1. PdSiSe3 in C2/m, interstitial P: the study of a defect (r²SCAN+rVV10, against HSE06's band edges) ΔH_f of the defect at E_F = E_VBM + E_g/2 in its most favorable growth limit 2.50 eV, interstitial formation energy at mid-gap (elemental reference) 1.95 eV
2. GaIn2Zr in I4/mmm: PBEsol DOS within ~0.4 eV of E_F 0.324 states/eV per atom
3. BiAg5Se4 in Immm: r2SCAN (remark: has imaginary modes; without LO-TO splitting) top zone-centre optical mode 176 1/cm
4. Cu4ZrTe4 in I-42m: r2SCAN magnetization M 0.00 μ_B/atom
5. PbSnAlKO6 in R3: LDA (remark: doubtful) harmonic average of the effective mass of holes over crystal directions 3.335 m₀
6. Bi2CuO4 in P4/ncc: r²SCAN shifted to the HSE06 gap direct absorption edge (α = 1 μm⁻¹) 3.35 eV, calculated optical absorption onset relative to E_g 0.25 eV, direct absorption edge (α = 10 μm⁻¹) 3.39 eV, direct optical absorption coefficient α at λ = 589 nm 0.00 per μm, ideal solar cell efficiency for a 0.5 μm thick absorber with direct absorption only 1.7 %
7. Zn15Pt2Sr2 in R-3m: r2SCAN stiffness coefficient c11 152 GPa, stiffness coefficient c12 55.4 GPa, stiffness coefficient c13 46.2 GPa, stiffness coefficient c33 132 GPa, stiffness coefficient c44 27.6 GPa, stiffness coefficient c14 -0.2 GPa
8. Pd2Ba5O9 in P321: r2SCAN Ba 5p electron count per atom (filled states) 5.8, mean energy of the filled barium 5p states measured from the valence band edge -11.22 eV, Pd 4d electron count per atom (filled states) 8.0, mean energy of the filled palladium 4d states measured from the valence band edge -3.81 eV, O 2p electron count per atom (filled states) 5.2, mean energy of the filled oxygen 2p states measured from the valence band edge -2.12 eV
9. Mg4Sb2O9 in P-1: r2SCAN stiffness coefficient c24 -5.7 GPa, stiffness coefficient c25 0.4 GPa, stiffness coefficient c26 5.3 GPa, stiffness coefficient c34 -14.9 GPa, stiffness coefficient c35 2.4 GPa, stiffness coefficient c36 -2.1 GPa
10. Ga3Sr3SbSi2O14 in P321: r²SCAN with spin–orbit coupling SOC-induced valence-band spin splitting 14 meV, spin-splitting energy ΔE (CB) 0.00 meV
11. Ag5F4I in I4/m: HSE06 (remark: doubtful: it includes the strain energy of another functional's geometry) ΔH_f -0.95 eV atom⁻¹
12. bismuth(III) selenide in P2_1/m: r²SCAN+rVV10 volume 30.6 Å^3/atom [measured: Bi2Se3 (R-3m): volume 28.38 Å³/atom (diffraction)]
13. Cu2Mg2Sr3As4 in P-3m1, at 300 K: r2SCAN force from third-order IFCs as % of that from second-order IFCs at classical thermal displacements 20, percent of heat-carrying phonon scattering due to four-phonon processes 7, tunnelling contribution as a percentage of thermal conductivity 4
14. GeAs2Te4 in R-3m, electrons: HSE06 with spin–orbit coupling thermopower at 900 K for a doping level of 1e+20 cm⁻³ -252 μV K⁻¹, thermopower at 900 K for a doping level of 1e+21 cm⁻³ -136 μV K⁻¹
15. Ti8CoRhAl6 in P1: PBEsol ΔH_f -0.32 eV atom⁻¹
16. Os6La4O19 in I23: r2SCAN modulus of elasticity in shear 65.9 GPa, elastic modulus (E) 171 GPa, Poisson's ratio σ 0.30, mass density 8.97 g/cc, bulk modulus 144 GPa, universal anisotropy factor A_U 1.3